{"formula": "CaLaCoNbO6", "sg": "Pc", "xc": "hybrid DFT (HSE06)", "calculated direct band gap [eV]": 3.90}
{"formula": "orthorhombic Rb2AcF6", "sg": "Immm", "xc": "hybrid DFT (HSE06)", "calculated direct band gap [eV]": 0.37}
{"formula": "monoclinic Li4(OH)3I", "sg": "P21/m", "xc": "hybrid DFT (HSE06)", "calculated direct band gap [eV]": 5.61, "calculated band gap in the presence of spin-orbit coupling [eV]": 5.32, "calculated direct band gap with SOC [eV]": 5.32}
{"formula": "Eu2(CN2)Br2", "sg": "C2/m", "xc": "hybrid DFT (HSE06)", "calculated direct band gap [eV]": 3.17}
{"formula": "orthorhombic lithium thiogallate", "xc": "hybrid DFT (HSE06)", "calculated direct band gap [eV]": 4.25, "calculated band gap in the presence of spin-orbit coupling [eV]": 4.23, "experiment": "band gap = 4.15 eV, band gap = 3.93 eV (300 K, optical absorption)"}
{"formula": "tetragonal H4Si5C2O8", "sg": "I-4", "xc": "hybrid DFT (HSE06)", "calculated direct band gap [eV]": 7.25}
{"formula": "monoclinic KCe(CO3)2", "sg": "C2/c", "xc": "hybrid DFT (HSE06)", "calculated direct band gap [eV]": 4.42}
{"formula": "monoclinic Pb2CdSnCl8", "sg": "P2/m", "xc": "hybrid DFT (HSE06)", "calculated direct band gap [eV]": 3.75, "calculated band gap in the presence of spin-orbit coupling [eV]": 3.15, "calculated direct band gap with SOC [eV]": 3.42}
{"formula": "cubic La17Al4Ge9N33", "sg": "F-43m", "xc": "hybrid DFT (HSE06)", "calculated direct band gap [eV]": 2.83, "calculated band gap in the presence of spin-orbit coupling [eV]": 2.83}
{"formula": "C10H7ClN4", "sg": "P-1", "xc": "hybrid DFT (HSE06)", "calculated direct band gap [eV]": 3.53, "calculated band gap in the presence of spin-orbit coupling [eV]": 3.52}
{"formula": "tetragonal Ag2RuF6", "sg": "P4/mnc", "xc": "DFT (r2SCAN)", "calculated direct band gap [eV]": 0.71}
{"formula": "monoclinic Fe5O2F8", "sg": "P21", "xc": "hybrid DFT (HSE06)", "calculated direct band gap [eV]": 1.37}
{"formula": "triclinic Cs2MoAs2O9", "sg": "P-1", "xc": "DFT (r2SCAN)", "calculated direct band gap [eV]": 3.10}
{"formula": "trigonal Rb3LiCr2O8", "sg": "P-3m1", "xc": "DFT (r2SCAN)", "calculated direct band gap [eV]": 3.30}
{"formula": "InVO2F4", "sg": "P-1", "xc": "hybrid DFT (HSE06)", "calculated direct band gap [eV]": 4.44, "calculated band gap in the presence of spin-orbit coupling [eV]": 4.39}
{"formula": "monoclinic CsRbOs2O8", "sg": "C2/m", "xc": "hybrid DFT (HSE06)", "calculated direct band gap [eV]": 1.50}
{"formula": "rhombohedral RbDyS2", "sg": "R-3m", "xc": "GW (G0W0 from r2SCAN)", "remark": "4f levels left out", "calculated direct band gap [eV]": 4.73, "spectral weight of the quasiparticle peak at the VBM": 0.78, "renormalisation factor Z at the conduction-band minimum": 0.81}
{"formula": "hexagonal KHf2N3", "sg": "P63/mmc", "xc": "hybrid DFT (HSE06)", "calculated direct band gap [eV]": 3.55, "calculated band gap in the presence of spin-orbit coupling [eV]": 2.71}
{"formula": "triclinic C18H12F4I2N2", "sg": "P-1", "xc": "hybrid DFT (HSE06)", "calculated direct band gap [eV]": 4.33, "calculated band gap in the presence of spin-orbit coupling [eV]": 4.24, "calculated direct band gap with SOC [eV]": 4.28}
{"formula": "monoclinic Ac2MgSiN4", "sg": "P21/m", "xc": "hybrid DFT (HSE06)", "calculated direct band gap [eV]": 2.30, "calculated band gap in the presence of spin-orbit coupling [eV]": 2.15}
{"formula": "delafossite NdCuO2", "xc": "hybrid DFT (HSE06)", "remark": "4f levels left out", "calculated direct band gap [eV]": 3.84, "experiment": "optical gap = 3.14 eV (powder)"}
{"formula": "K3Sr2PtO6", "sg": "C2/m", "xc": "DFT (r2SCAN)", "calculated direct band gap [eV]": 0.16, "calculated band gap in the presence of spin-orbit coupling [eV]": 0.16}
{"formula": "CdZnSb2", "sg": "P21/c", "xc": "hybrid DFT (HSE06)", "calculated direct band gap [eV]": 0.74}
{"formula": "stibiocolumbite (NbSbO4)", "xc": "hybrid DFT (HSE06)", "calculated direct band gap [eV]": 3.73, "experiment": "band gap = 3.1 eV (powder, diffuse reflectance)"}